DFT results

Calculations on the Zr-Nb-In compound Zr6NbIn5 (Cmmm, orthorhombic) with r2SCAN yield a Fermi-level DOS projected onto Zr 4d orbitals (per eV per Zr atom) of 0.89, a Fermi-level DOS projected onto Nb 4d orbitals (per eV per Nb atom) of 0.75, a Fermi-level DOS projected onto In 5s orbitals (per eV per In atom) of 0.014 and a Fermi-level DOS projected onto In 5p orbitals (per eV per In atom) of 0.21.
Calculations on Eu on La's site in La2Si2O7 (C2/m) (in the growth that favours it most) with r²SCAN with HSE06 band edges yield a formation energy at the VBM for charge state +1 of -0.29 eV, a formation energy at the VBM for charge state 0 of 0.42 eV and a formation energy at the VBM for charge state -1 of 4.24 eV.
With r2SCAN, we obtain for the calcium lutetium bismuth oxide Ca2LuBiO6 (P21/c, monoclinic) a calculated VBM–CBM gap of 2.54 eV.
With r²SCAN + SOC, we obtain for Ge3Te2Se (P3m1) (remark: The undoped crystal's own electrons and holes change the coefficient by 10 μV/K or more up to 10¹⁸ per cm³ at 600 K and up to 10¹⁹ at 900 K, and the second set's often at heavier doping and lower temperature too. Those values, of which some even have their sign reversed, hang on the gap, and on giving electrons and holes the same relaxation time. r2SCAN usually makes a gap too narrow. HSE06 gives these bands a gap of 0.57 eV) an intrinsic σ/τ along the a axis at 300 K of 0.00073 ×10¹⁸ per Ω m s, an intrinsic σ/τ along the a axis at 600 K of 0.14 ×10¹⁸ per Ω m s, an intrinsic σ/τ along the a axis at 900 K of 1.2 ×10¹⁸ per Ω m s, a relaxation-time-normalized electrical conductivity of the undoped crystal parallel to the c axis at 600 K of 0.16 ×10¹⁸ per Ω m s and a relaxation-time-normalized electrical conductivity of the undoped crystal parallel to the c axis at 900 K of 1.2 ×10¹⁸ per Ω m s.
With HSE06, we obtain for the sodium cadmium indium sulfide NaCd2InS4 (I-42m, tetragonal) a calculated VBM–CBM gap of 2.52 eV.
Experiment gives unstrained NiGe (Pnma) a volume of 13.40 Å³/atom (diffraction). Calculations on MnP-type NiGe (ε_biax = +2% in the (001) plane) with r2SCAN yield an average volume per atom of 13.5 Å^3/atom.
Calculations on the Au-In-Ga-Sn compound Au4InGaSn2 (Imma, orthorhombic) with r2SCAN yield a Fermi-level DOS including spin-orbit effects of 0.43 per eV per atom.
Calculations on the strontium nickel phosphide SrNi2P2 (I4/mmm, tetragonal) with r2SCAN yield an average Sr Bader charge of 1.43 e, an average Ni Bader charge of 0.09 e and an average P Bader charge of -0.80 e.
With r²SCAN+D4, we obtain for the (11-20) surface of cadmium zinc sulfide CdZn2S3 (R3m, rhombohedral) (7.8 Å thick) a calculated direct gap Eg,dir of 2.709 eV.
As measured, ZnS (8-layer polytype, P63mc) at ambient pressure has a volume of 19.71 Å³/atom (diffraction). Calculations on the zinc sulfide ZnS (P3m1, trigonal) (at 4 gigapascals) with HSE06 yield an average volume per atom of 19.0 Å^3/atom.
Calculations on AlGa2AsSe3 (Cm, monoclinic) with r²SCAN and r²SCAN+rVV10 yield a static εr of 10.2.
Calculations on a neutral Sn vacancy (6-fold site) in Sn2Ge3SiN8 (R3m) (28-atom cell) with SCAN+rVV10 yield a net magnetic moment of the simulation cell (spin only) of 4.001 Bohr magnetons and a largest atomic spin magnetic moment of 0.485 Bohr magnetons.
With r2SCAN, we obtain for HfFeIr4Zn2 (P4/mmm) (remark: metallic, and in good metals electrons carry most of the heat) a K/μ of 2.30, a longitudinal sound velocity of 4.81 km s⁻¹, a transverse sound velocity of 2.52 km s⁻¹, an average elastic wave velocity vm of 2.82 km s⁻¹, a Debye temp. of 345 K and a minimum lattice thermal conductivity of 0.93 W/(m·K).
With r2SCAN, we obtain for the silver gold fluoride Ag2AuF8 (C2/m, monoclinic) a Fermi-level DOS including spin-orbit effects of 0.20 per eV per atom.
Calculations on Ca2MnSe3 (Cmcm) (spins ferromagnetic) with PBEsol yield a magnetic moment of 0.83 μB per atom.
Calculations on the (10-10) surface of Y-Pd-Sn compound YPdSn (P-62m, hexagonal) (outermost layer Sn, subsurface Pd) with r2SCAN yield a work function of 4.60 eV.
With r2SCAN, we obtain for ordered W0.5Mo0.5 (Fd-3m, cubic) an energy below which phonons contribute half of the electrical resistivity at 77 K of 20 meV.
Calculations on BaO(001) (rock salt type) with a Ba(110) overlayer with r²SCAN+rVV10 with HSE06 band edges yield an n-type Schottky barrier of -0.20 eV.
With PBEsol, we obtain for InSr2O3Cl (P4/nmm, tetragonal) a reciprocal of the direction-averaged inverse hole effective mass of 0.849 m_e.
Calculations on SrPtSe2 (C2/m) with r2SCAN yield an E_form of -1.32 eV atom⁻¹.
Calculations on the rubidium palladium hydride Rb2PdH6 (Fm-3m, cubic) (at 3 gigapascals) with PBEsol+D3(BJ) yield a frequency of the lowest Γ-point optical mode (negative values denote imaginary frequencies) of 96.66 cm^-1, an orientationally averaged electronic relative permittivity εr,∞ of 3.207, a polarization-averaged long-wavelength refractive index of 1.791 and an optical anisotropy Δn (ne − no) of 0.000.
Calculations on spinel MgV2O4 (Fd-3m) with r2SCAN (remark: not the ground state) yield an E_form of -2.79 eV atom⁻¹.
With HSE06, we obtain for SrPb2CdF8 (Pmmm) a calculated VBM–CBM gap of 5.08 eV.
Calculations on the Pu-Rh-Ga compound PuRhGa (P-62m, hexagonal) with r2SCAN yield a maximum spin moment within an atomic sphere of 4.71 Bohr magnetons.